First-principles data

## HfZrZnAg in P4mm
optB86b-vdW results
volume: 18.9 Å³/atom

## Ag2Rh5 in I4/mmm, +1% uniaxial strain along [001]
PET-OMat-S (machine-learned potential) results
volume: 15.1 Å³/atom

## Na2PbVBr6 in R3
r²SCAN+U+rVV10 results
volume: 29.2 Å³/atom

## ScIn3S6 in R32, R32 order with 38% unlike pairs
HSE06 results
volume: 21.9 Å³/atom

## NiGeRuO5 in I4/mmm
r²SCAN+U results
volume: 11.7 Å³/atom

## Ba4Zr3TiO12 in P4/mmm, at 4 GPa
r2SCAN results
volume: 14.1 Å³/atom

## MgIr4Zn2Ga in P4/mmm
optPBE-vdW results
volume: 14.4 Å³/atom

## NpSbSe in P4/nmm
PBEsol results
volume: 23.7 Å³/atom

## IrPb in P63/mmc
PBEsol results
volume: 20.7 Å³/atom
measured: volume = 19.21 Å³/atom (diffraction)

## SrPdZnGa in Cm
PBEsol results
remark: doubtful: it relaxed to a cell whose proportions differ from the given one's by over 8%
volume: 22.2 Å³/atom

## perovskite YRuO3, +0.8% biaxial strain in the (010) plane
HSE06 results
volume: 11.5 Å³/atom

## NiH2F6 in C2/c
r²SCAN+U results
volume: 10.5 Å³/atom